DFT results

We ran SevenNet-0 (machine-learned potential) on Sr$_2$IrSnO$_6$ (P4/mmm) and found that its lowest optical phonon at the zone centre (negative if imaginary) is -77.15 cm⁻¹. We ran PBEsol on Sc2InGaN4 (Cmmm) and found that its lowest optical phonon at the zone centre (negative if imaginary) is 91.93 cm⁻¹. When PbMg$_2$N$_2$ (P-3m1) (lattice parameters set to CaMg$_2$N$_2$ values) is calculated with PBEsol, the lowest optical phonon at the zone centre (negative if imaginary) is 94.70 cm⁻¹. When TiAgAl2 (I-4m2) is calculated with EAM (force field), the lowest optical phonon at the zone centre (negative if imaginary) is 136.8 cm⁻¹. We ran PET-OMAD-S (machine-learned potential) on GaAl$_2$NAs$_2$ (I-4m2) and found that its lowest optical phonon at the zone centre (negative if imaginary) is 74.75 cm⁻¹. When PtNi$_3$Ga$_4$ (Cmmm) is calculated with PBEsol, the lowest optical phonon at the zone centre (negative if imaginary) is 65.48 cm⁻¹. When VTa$_3$N$_4$ (P-6m2) is calculated with PET-OMAD-S (machine-learned potential), the lowest optical phonon at the zone centre (negative if imaginary) is 95.23 cm⁻¹. We ran r2SCAN on CuIr (P4/mmm) and found that its lowest optical phonon at the zone centre (negative if imaginary) is 163.4 cm⁻¹, its resistivity from phonons at 300 K (in the basal plane) is 14.39 μΩ cm, its resistivity from phonons at 300 K (along c) is 20.20 μΩ cm, its electron-phonon coupling constant λ is 0.684 and its electrons' mean free path at 300 K is 3.370 nm. When layered LiRhO$_2$ is calculated with PBEsol, the lowest optical phonon at the zone centre (negative if imaginary) is 145.7 cm⁻¹. We ran PBEsol on half-Heusler ScNiSb ([001] axis strained uniaxially by +1.2%) and found that its lowest optical phonon at the zone centre (negative if imaginary) is 199.1 cm⁻¹, its mean lattice thermal conductivity at 300 K is 14.06 W/(m K), its lattice thermal conductivity across the c axis at 300 K is 14.32 W/(m K), its lattice thermal conductivity along the c axis at 300 K is 13.54 W/(m K) and its mean lattice thermal conductivity at 300 K with a single isotope of each element is 14.51 W/(m K). Experimentally, unstrained ScNiSb (F-43m) has a thermal conductivity of 8.1 W/(m K) (295 K, measured total). When KLaTa$_2$O$_6$ (P4/mmm) is calculated with SevenNet-l3i5 (machine-learned potential), the lowest optical phonon at the zone centre (negative if imaginary) is 24.39 cm⁻¹. When NiCuIn (I4mm) is calculated with MACE-MPA-0 (machine-learned potential), the lowest optical phonon at the zone centre (negative if imaginary) is 137.7 cm⁻¹. When layered lithium cobalt dioxide is calculated with PBEsol, the lowest optical phonon at the zone centre (negative if imaginary) is 246.1 cm⁻¹, the mean lattice thermal conductivity at 300 K is 29.26 W/(m K), the lattice thermal conductivity across the c axis at 300 K is 39.83 W/(m K), the lattice thermal conductivity along the c axis at 300 K is 8.121 W/(m K) and the mean lattice thermal conductivity at 300 K with a single isotope of each element is 29.74 W/(m K). When it is measured, the thermal conductivity is 4 W/(m K) (polycrystal, 280 K, steady-state). When Al$_3$PAs$_2$ (P3m1) (+2% isotropic strain within the (10-10) plane) is calculated with PBEsol, the lowest optical phonon at the zone centre (negative if imaginary) is 66.31 cm⁻¹, the mean lattice thermal conductivity at 300 K is 43.51 W/(m K), the lattice thermal conductivity across the c axis at 300 K is 48.64 W/(m K), the lattice thermal conductivity along the c axis at 300 K is 33.23 W/(m K) and the mean lattice thermal conductivity at 300 K with a single isotope of each element is 43.51 W/(m K). We ran LDA on Ti$_2$Pt$_2$GeSi (P-4m2) (+1.5% isotropic strain within the (001) plane) and found that its lowest optical phonon at the zone centre (negative if imaginary) is 113.2 cm⁻¹. When Mo$_3$Ag (P4/mmm) is calculated with PET-OMAD-S (machine-learned potential), the lowest optical phonon at the zone centre (negative if imaginary) is 64.84 cm⁻¹. We ran PBEsol on MoV2 (Fd-3m) and found that its lowest optical phonon at the zone centre (negative if imaginary) is 185.8 cm⁻¹, its electron-phonon coupling constant λ is 0.366 and its electrons' mean free path at 300 K is 6.574 nm. We ran PBEsol on cubic CsK$_2$Sb (pressure: 3 GPa) and found that its lowest optical phonon at the zone centre (negative if imaginary) is 68.04 cm⁻¹, its mean lattice thermal conductivity at 300 K is 0.980 W/(m K) and its mean lattice thermal conductivity at 300 K with a single isotope of each element is 0.985 W/(m K). We ran PBEsol on rutile MgF$_2$ and found that its lowest optical phonon at the zone centre (negative if imaginary) is 76.03 cm⁻¹, its mean lattice thermal conductivity at 300 K is 19.85 W/(m K), its lattice thermal conductivity across the c axis at 300 K is 16.48 W/(m K), its lattice thermal conductivity along the c axis at 300 K is 26.58 W/(m K) and its mean lattice thermal conductivity at 300 K with a single isotope of each element is 20.12 W/(m K). As measured, it has a thermal conductivity of 0.151 W/(cm K) (293 K), a thermal conductivity of 21 W/(m K) (single crystal, in the basal plane) and a thermal conductivity of 21 W/(m K) (rutile, single crystal, along c, 300 K). We ran PET-OMat-S (machine-learned potential) on Sn$_3$C$_2$Ge (I-4m2) and found that its lowest optical phonon at the zone centre (negative if imaginary) is 69.15 cm⁻¹. We ran PBEsol on HfTiO4 (I-4m2) (-1.2% biaxial strain in the (001) plane) and found that its lowest optical phonon at the zone centre (negative if imaginary) is 28.35 cm⁻¹, its mean electronic relative permittivity is 5.376, its long-wavelength refractive index (mean over directions) is 2.319 and its birefringence (extraordinary less ordinary index) is -0.146. In experiments on HfTiO4 (orthorhombic, Pbcn), the refractive index is 2.2 (film, at 550 nm, annealed, XPS Hf:Ti 0.38:0.62). We ran PBEsol on Nb3Al5 (P4/mmm) and found that its lowest optical phonon at the zone centre (negative if imaginary) is 124.1 cm⁻¹, its resistivity from phonons at 300 K (in the basal plane) is 38.76 μΩ cm, its resistivity from phonons at 300 K (along c) is 83.50 μΩ cm and its electrons' mean free path at 300 K is 4.897 nm. We ran r2SCAN on alpha-Zr (P6$_3$/mmc) (pressure: 2 GPa) and found that its lowest optical phonon at the zone centre (negative if imaginary) is 87.13 cm⁻¹, its resistivity from phonons at 300 K (in the basal plane) is 44.06 μΩ cm, its resistivity from phonons at 300 K (along c) is 36.95 μΩ cm, its electron-phonon coupling constant λ is 0.546 and its electrons' mean free path at 300 K is 3.929 nm. Experimentally, Zr (hcp, P63/mmc) at ambient pressure has a resistivity of 40 μΩ cm (293 K) and an electron–phonon coupling constant of 0.41. Experimentally, Zr (α, P63/mmc) at ambient pressure has a resistivity of 41 μΩ cm (293 K). When TiSiC$_2$ (P6$_3$mc) is calculated with MACE-MPA-0 (machine-learned potential), the lowest optical phonon at the zone centre (negative if imaginary) is 97.34 cm⁻¹. When YSc2InN4 (Cmmm) is calculated with PBEsol, the lowest optical phonon at the zone centre (negative if imaginary) is 119.6 cm⁻¹. We ran PBEsol on α-Li$_2$O and found that its lowest optical phonon at the zone centre (negative if imaginary) is 444.7 cm⁻¹. When zincite (ZnO) (+1.6% isotropic strain within the (0001) plane) is calculated with PBEsol, the lowest optical phonon at the zone centre (negative if imaginary) is 92.94 cm⁻¹, the mean lattice thermal conductivity at 300 K is 46.12 W/(m K), the lattice thermal conductivity across the c axis at 300 K is 45.44 W/(m K), the lattice thermal conductivity along the c axis at 300 K is 47.48 W/(m K) and the mean lattice thermal conductivity at 300 K with a single isotope of each element is 50.55 W/(m K). When unstrained ZnO (P63mc) is measured, the thermal conductivity is 0.6 W/(cm K) and the thermal conductivity is 54 W/(m K) (single crystal, along c, 300 K). When unstrained ZnO (wurtzite, P63mc) is measured, the thermal conductivity is 60 W/(m K) (in the basal plane). We ran PBEsol on rocksalt ScSb (Fm-3m) (+1% biaxial (110) strain at constant perpendicular cell length) and found that its lowest optical phonon at the zone centre (negative if imaginary) is 208.6 cm⁻¹, its electron-phonon coupling constant λ is 0.118 and its electrons' mean free path at 300 K is 24.79 nm. We ran PBEsol on Ca$_2$ZnN$_2$ (I4/mmm) (pressure: 16 GPa) and found that its lowest optical phonon at the zone centre (negative if imaginary) is 155.5 cm⁻¹, its mean lattice thermal conductivity at 300 K is 24.63 W/(m K), its lattice thermal conductivity across the c axis at 300 K is 23.12 W/(m K), its lattice thermal conductivity along the c axis at 300 K is 27.64 W/(m K) and its mean lattice thermal conductivity at 300 K with a single isotope of each element is 26.57 W/(m K). When calcite-type CdCO$_3$ is calculated with PBEsol, the lowest optical phonon at the zone centre (negative if imaginary) is 86.87 cm⁻¹, the mean lattice thermal conductivity at 300 K is 3.968 W/(m K), the lattice thermal conductivity along the c axis at 300 K is 3.774 W/(m K) and the mean lattice thermal conductivity at 300 K with a single isotope of each element is 4.006 W/(m K). When AgCuAl$_2$ (Pmm2) is calculated with MACE-MPA-0 (machine-learned potential), the lowest optical phonon at the zone centre (negative if imaginary) is 91.87 cm⁻¹. We ran PBEsol on TaRuRhCu (P4mm) and found that its lowest optical phonon at the zone centre (negative if imaginary) is 115.2 cm⁻¹.